Compound & Symmetry & Case & Functional & Volume [Å³ per atom] & experiment \\
\hline
CaNi$_2$Bi$_2$ & No. 129 & - & DFT-r2SCAN & 21.8 & - \\
CaPdGa3 & Cmcm & - & DFT-r2SCAN & 19.0 & - \\
CaCdC & No. 216 & - & DFT-r2SCAN & 17.6 & - \\
Na$_4$Cl$_3$F & No. 221 & - & DFT-PBEsol & 20.2 & - \\
ordered Al$_{4.5}$In$_{1.5}$S$_7$ & No. 6 & - & DFT-PBEsol & 19.3 & - \\
CoNi3SiGe3 & Pm & - & DFT-PBEsol & 12.7 & - \\
CdMgSSe & No. 156 & - & DFT-PBEsol & 25.4 & - \\
Nb$_2$Ga$_7$C & No. 166 & - & DFT-PBEsol & 16.2 & - \\
CsGeF$_3$ & No. 160 & - & DFT-r2SCAN & 21.3 & - \\
α-tin & - & ε$_{biax}$ = +3% in the (001) plane & DFT-PBE & 38.0 & unstrained Sn (Fd-3m): volume = 34.19 Å³/atom (diffraction) \\
Zr$_2$Nb$_3$GaSn$_3$ & No. 193 & - & DFT-PBE & 19.9 & - \\
NaZrRuH$_6$ & No. 216 & - & DFT-r2SCAN & 8.6 & - \\
ThRuSi & No. 129 & - & DFT-r2SCAN & 20.6 & - \\
NaSbSe$_2$ & No. 166 & - & DFT-PBEsol & 25.4 & - \\
ordered Sc$_{0.5}$In$_{0.5}$N & No. 160 & +0.75% [11$\bar{2}$0] uniaxial strain & PET-OMat-S (machine-learned potential) & 15.4 & - \\
YCo$_2$ & No. 141 & - & DFT-r2SCAN & 17.4 & YCo2 (Fd-3m): volume = 15.65 Å³/atom (diffraction) \\